Calculated properties

Within r²SCAN, K2NaTlO3 (P21/c) is found to have a bandgap pressure coefficient αP of 28.8 meV/GPa, a calculated derivative of the band gap with respect to ln V of -1.11 eV, a calculated direct-gap volume deformation potential aV of -1.11 eV and a bulk modulus of 38.5 GPa.
Within HSE06, AgRhF4 (C2/c) is found to have a calculated VBM–CBM gap of 3.24 eV.
Within r²SCAN, RhSi (Pnma) is found to have a coefficient of thermal expansion (CTE) in the a direction at 300 K of 5.9 ppm/K.
Within GGA-PBEsol, Zr4NiCu (I422) is found to have a min. optical phonon freq. at Γ (imag. as negative) of 112.3 cm⁻¹.
Within r2SCAN+SOC, electrons in the conduction band of CsAuTe (Pmma) is found to have a highest power factor normalised by the relaxation time at 300 K of 3.5 ×10¹⁰ W/(m K² s), a highest power factor normalised by the relaxation time at 600 K of 9.2 ×10¹⁰ W/(m K² s) and a highest power factor normalised by the relaxation time at 900 K of 16 ×10¹⁰ W/(m K² s).
Within r²SCAN, Sr3IrO6 (R-3) (absolute temperature 300 K) is found to have a cubic-to-harmonic force ratio in percent at classical thermal displacements of 16, a % of heat-carrying phonon scattering from 4ph processes of 3 and a coherence contribution to lattice thermal conductivity in percent of 5.
Within SOGGA, K2PdH6 (Fm-3m) (remark: without LO-TO splitting) is found to have a highest Γ-point phonon frequency of 1958 cm⁻¹.
Cu2Ga2Se3S (C2) was studied in r2SCAN+SOC (remark: The undoped crystal's own electrons and holes change the coefficient by 10 μV/K or more up to 10¹⁸ per cm³ at 900 K, and the second set's often at heavier doping and lower temperature too. Those values hang on the gap, and on giving electrons and holes the same relaxation time. r2SCAN usually makes a gap too narrow. HSE06 gives these bands a gap of 1.51 eV), where its Seebeck coefficient S of the undoped material at 600 K equals -444 μV K⁻¹ and its Seebeck coefficient S of the undoped material at 900 K equals -295 μV K⁻¹.
anorthite (CaAl2Si2O8) (P-1) was studied in r2SCAN+rVV10, where its atomic volume equals 12.7 Å^3/atom. In the lab, it shows a volume of 12.87 Å³/atom (diffraction).
alpha-TiP (Ti(HPO4)2·H2O) was studied in r2SCAN+rVV10, where its E_above_hull equals 0.0 meV atom⁻¹, its cohesive energy per atom equals 5.06 eV per atom and its ρ equals 2.72 g/cm3. Experiment gives it a density of 2.61 g/cm³ (α).
Within r²SCAN, the 119Sn Mössbauer parameters of Zr8ZnSn2 (C2/m) is found to have a Sn isomer shift δ (vs. CaSnO3 or SnO2) of 1.66 mm/s, a quadrupole splitting (QS) at the Sn site of -0.63 mm/s, a zz component of the Sn electric-field-gradient tensor in its principal axis system of 7.50 ×10²¹ V/m² and a quadrupole asymmetry parameter for tin of 0.20.
Within r²SCAN, Cu3Zn2Ga8 (P2/m) is found to have a Re(ε) at 633 nm of -27 and an ε″(633 nm) of 31.
Ba3NpF10 (Cmcm) was studied in r2SCAN+U, where its atomic volume equals 16.8 Å^3/atom.
Within GGA-PBEsol, Ti4Al3 (P6/mmm) is found to have a heat of formation of -0.36 eV per atom.
Within GGA-PBEsol, Ga6AlP6As (R3m) is found to have a conduction-band effective mass of 0.35 m_e.
Within r2SCAN+rVV10, CsAlTe3 (P2_1/c) is found to have a 46 component of the elastic stiffness tensor in Voigt notation of 1.9 GPa.